Simulation summary

* Na₂SO₄ (Cmcm, No. 63): AM05 calculated direct gap Eg,dir 5.262 eV
* InGa2P3 (Cmc21), +2.4% biaxial strain in the (100) plane, other dimensions held: PBEsol calculated direct gap Eg,dir 0.769 eV
* BaGe2O5 (C2/c): DD-RSH-CAM calculated direct gap Eg,dir 5.747 eV
* NaLiWO₄ (I-4, No. 82), constrained to the NaLiCrO₄ lattice: GW (G0W0@HSE06) calculated direct gap Eg,dir 8.378 eV
* cubic spinel CdIn₂O₄, biaxially strained by +2.4% in the (111) plane: PBEsol+D3(BJ) calculated direct gap Eg,dir 0.856 eV
* GaBNP (C2/m, No. 12), atomically thin sheet, 3 ML: HISS+SOC calculated direct gap Eg,dir 3.374 eV
* In₅P₄Sb (I-4m2, No. 119), ε_[001] = +1.5%, uniaxial: PBE0 calculated direct gap Eg,dir 1.220 eV
* Mg₄CdZnO₆ (P2/m, No. 10): HISS calculated direct gap Eg,dir 5.342 eV
* AgCuIn₂Te₄ (I-42m, No. 121): MS2 (remark: doubtful: the gap is so narrow that the bands may be crossed or inverted) calculated direct gap Eg,dir 0.054 eV
* CsH₂N (P1, No. 1): DD-RSH-CAM calculated direct gap Eg,dir 5.121 eV
* GaAlN₂ (P4/nmm, No. 129), at 2.5 GPa: r2SCAN calculated direct gap Eg,dir 2.989 eV
* Ba3MoO6 (C2/m), +1.5% biaxial strain in the (001) plane, other dimensions held: HISS+SOC calculated direct gap Eg,dir 4.381 eV, E_strained − E_unstrained 4.990 meV atom⁻¹, average in-plane stress (tensile positive) 3.113 GPa
* Sc₃Tl₂InSe₆ (C2/m, No. 12): HISS calculated direct gap Eg,dir 1.639 eV, orientationally averaged effective hole mass (harmonic average) 0.231 mₑ
* tetragonal PbTiO3 (P4mm): DSH calculated direct gap Eg,dir 4.301 eV
* chalcopyrite CuGaTe2 (I-42d): HSE06 calculated direct gap Eg,dir 1.324 eV, orientationally averaged effective hole mass (harmonic average) 0.221 mₑ; vs measured: band gap = 1.24 eV (at about 300 K); CuGaTe2 (I-42d): hole mass = 0.65 m_e (powder, doped, 300 K, density-of-states mass from measured Seebeck and Hall data)
* SiO2 (P6322), -2.4% uniaxial strain along [0001], other dimensions held: WC calculated direct gap Eg,dir 5.770 eV; vs measured: unstrained SiO2 (P42/mnm): optical gap = 8.75 eV (single crystal, 290 K, optical absorption threshold)